DFT results

In2Ga4PSb5 (P3m1) | SG4 | elastic stiffness constant C33 107.0 GPa | elastic stiffness constant C44 20.71 GPa | polycrystalline Poisson's ratio ν (Hill average) 0.293 | HV (empirical estimate) 3.599 GPa
ReB4 (P63/mmc) | PBE+D3 | elastic stiffness constant C33 1049 GPa | elastic stiffness constant C44 187 GPa | elastic stiffness constant C66 232 GPa
Mg2Si (Fm-3m) | BLYP | elastic stiffness constant C33 111 GPa | elastic stiffness constant C44 42.4 GPa | elastic stiffness constant C66 42.4 GPa [lab value: C44 46.4 GPa (single crystal, 298 K, adiabatic)]
CaNi2P4 (I4/mmm) | DFT (PBEsol) | elastic stiffness constant C33 163.8 GPa | elastic stiffness constant C44 34.94 GPa | polycrystalline Poisson's ratio ν (Hill average) 0.331 | longitudinal wave velocity of the polycrystalline aggregate 6.565 km/s | transverse wave speed cT in a polycrystalline solid 3.298 km/s | Debye temperature from elastic constants 435.9 K
tetragonal zircon BiVO4 (I41/amd) | DFT (PBEsol) | elastic stiffness constant C33 284.5 GPa | elastic stiffness constant C44 35.37 GPa | polycrystalline Poisson's ratio ν (Hill average) 0.362 | longitudinal wave velocity of the polycrystalline aggregate 5.225 km/s | transverse wave speed cT in a polycrystalline solid 2.429 km/s | Debye temperature from elastic constants 335.9 K
Ba5Bi2OSe (P4/mmm) | DFT (PBEsol) | elastic stiffness constant C33 66.60 GPa | elastic stiffness constant C44 16.15 GPa | polycrystalline Poisson's ratio ν (Hill average) 0.262 | longitudinal wave velocity of the polycrystalline aggregate 3.232 km/s | transverse wave speed cT in a polycrystalline solid 1.836 km/s | Debye temperature from elastic constants 183.1 K
CaPtZnAl2 (I4mm) | HSE06 hybrid DFT | elastic stiffness constant C33 120.6 GPa | elastic stiffness constant C44 35.96 GPa | polycrystalline Poisson's ratio ν (Hill average) 0.333 | longitudinal wave velocity of the polycrystalline aggregate 4.315 km/s | transverse wave speed cT in a polycrystalline solid 2.158 km/s | Debye temperature from elastic constants 268.0 K
CeB6 (Pm-3m) | optB86b-vdW | elastic stiffness constant C33 486 GPa | elastic stiffness constant C44 76.5 GPa | elastic stiffness constant C66 76.5 GPa [lab value: C44 81 GPa (experiment of Lüthi et al. 1984)]
alunite (KAl3(SO4)2(OH)6) | revTPSS | elastic stiffness constant C33 57.4 GPa | elastic stiffness constant C44 36.5 GPa | elastic stiffness constant C66 65.3 GPa
Nb4AlC3 MAX phase | rev-vdW-DF2 | elastic stiffness constant C33 350 GPa | elastic stiffness constant C44 164 GPa | elastic stiffness constant C66 152 GPa
Nb2Mo2CN3 (P3m1) | DFT (PBEsol) | elastic stiffness constant C33 794.5 GPa | elastic stiffness constant C44 257.7 GPa | polycrystalline Poisson's ratio ν (Hill average) 0.226 | longitudinal wave velocity of the polycrystalline aggregate 8.743 km/s | transverse wave speed cT in a polycrystalline solid 5.204 km/s | Debye temperature from elastic constants 788.1 K
InGa2Al2Sb5 (I-4m2) | DFT (PBEsol) | elastic stiffness constant C33 75.43 GPa | elastic stiffness constant C44 34.87 GPa | polycrystalline Poisson's ratio ν (Hill average) 0.268 | HV (empirical estimate) 4.184 GPa | longitudinal wave velocity of the polycrystalline aggregate 4.147 km/s | transverse wave speed cT in a polycrystalline solid 2.335 km/s
GdAl2 (Fd-3m) | HSE06+D3 | elastic stiffness constant C33 201 GPa | elastic stiffness constant C44 75.4 GPa | elastic stiffness constant C66 75.4 GPa [lab value: C44 64.61 GPa (4 K, measured elastic constants)]
Pt2ZnGa2 (P-3m1) | HSE06 hybrid DFT | elastic stiffness constant C33 268.1 GPa | elastic stiffness constant C44 47.71 GPa | polycrystalline Poisson's ratio ν (Hill average) 0.349 | longitudinal wave velocity of the polycrystalline aggregate 4.221 km/s | transverse wave speed cT in a polycrystalline solid 2.035 km/s | Debye temperature from elastic constants 268.6 K
Cs3RbSe2 (P-4m2) | DFT-LDA | elastic stiffness constant C33 27.63 GPa | elastic stiffness constant C44 2.16 GPa | polycrystalline Poisson's ratio ν (Hill average) 0.396 | longitudinal wave velocity of the polycrystalline aggregate 2.385 km/s | transverse wave speed cT in a polycrystalline solid 0.991 km/s | Debye temperature from elastic constants 94.50 K
rock-salt BaO (Fm-3m) | DFT-LDA | elastic stiffness constant C33 153 GPa | elastic stiffness constant C44 33.9 GPa | elastic stiffness constant C66 33.9 GPa [lab value: C44 34.4 GPa (cubic, single crystal, 298 K)]